Calculated properties

HSE run on MnCo4Ga3 (R-3m), -1.2% biaxial strain in the (0001) plane (remark: doubtful: the run may have ended in a false, metastable or unconverged electronic or spin state) finished: volume = 13.1 Å³ per atom
r²SCAN+D3(BJ)-ATM run on RbTaF6 (Fm-3m), +2% uniaxial strain along [001] finished: volume = 26.4 Å³ per atom
HSE run on monoclinic ordered Sn₀.₅Ge₁.₅C (Cm), 8 GPa finished: volume = 15.3 Å³ per atom
r²SCAN run on monoclinic cesium europium fluoride (Cs₅Eu₂F₁₃) (C2/m) finished: volume = 22.9 Å³ per atom
r²SCAN run on rhombohedral Al₇As₂P₂Sb₃ (R3m) finished: volume = 24.9 Å³ per atom
r²SCAN+rVV10 run on monoclinic MnSb₄Se₇ (Cm) finished: volume = 26.9 Å³ per atom
r²SCAN+rVV10 run on trigonal Pb₃Se₂Te (P3̄m1) finished: volume = 30.7 Å³ per atom
r²SCAN run on PtSc2S4 (P-1) finished: volume = 20.5 Å³ per atom
r²SCAN+rVV10 run on monoclinic AgMnP₂S₆ (C2) finished: volume = 20.6 Å³ per atom
r²SCAN+D3(BJ) run on triclinic Br₆PdSe₂ (P1̄), 2 GPa finished: volume = 27.3 Å³ per atom
PET-OMAD-S (machine-learned potential) run on orthorhombic As₅B₂Ga₃ (Imm2) finished: volume = 18.6 Å³ per atom
r²SCAN+rVV10 run on triclinic C₆H₁₃N₁₅O₅ (P1̄) finished: volume = 8.8 Å³ per atom [experiment: volume 9.20 Å³/atom (140 K, diffraction)]
PET-MAD-S 1.6 (machine-learned potential) run on tetragonal Pd₈Ga intermetallic (I4/mmm) finished: volume = 14.8 Å³ per atom
HSEsol run on monoclinic Cu₂SeSnTe₃Zn (Cm), (001) in-plane biaxial strain of +3% finished: volume = 27.1 Å³ per atom
r²SCAN run on orthorhombic iron nickel boride (FeNi₂B) (Pnma) finished: volume = 9.5 Å³ per atom
Stillinger-Weber (force field) run on ZnHg2Te3 (I212121) finished: volume = 30.0 Å³ per atom
r²SCAN run on CuTi2Se4 (C2/m) finished: volume = 19.6 Å³ per atom
r²SCAN run on Cd3Zn2Te4Se (Cm), at 6 GPa finished: volume = 28.0 Å³ per atom
LDA run on zinc-blende BN, uniaxial [001] strain of +2% finished: volume = 5.8 Å³ per atom [experiment: unstrained BN (F-43m): volume 5.91 Å³/atom (diffraction)]
GGA-PBEsol run on Fe7GaAl4 (P-3m1) finished: volume = 11.9 Å³ per atom
r²SCAN+rVV10 run on tetragonal rubidium neptunium sulfide (Rb₄Np₃S₁₀) (I4/mmm) finished: volume = 28.9 Å³ per atom
r²SCAN run on tetragonal chromium niobium oxide (CrNb₂O₃) (P4/mmm) finished: volume = 11.7 Å³ per atom
LDA run on tetragonal Al₃As₅B₂ (I4̄m2) finished: volume = 18.4 Å³ per atom
r²SCAN run on tetragonal zinc indium gallium telluride (ZnInGaTe₄) (I4̄) finished: volume = 32.4 Å³ per atom